{"compound": "C6H8Cl2N4O8", "space_group": "P21/c", "method": "r²SCAN+rVV10", "volume [Å³ per atom]": 9.8, "experimental value": "volume 10.38 Å³/atom (223 K, diffraction)"}
{"compound": "SnSi4Ge2C", "space_group": "Cm, monoclinic", "system": "(001) biaxial strain, ε = -3%", "method": "PBEsol", "volume [Å³ per atom]": 18.3}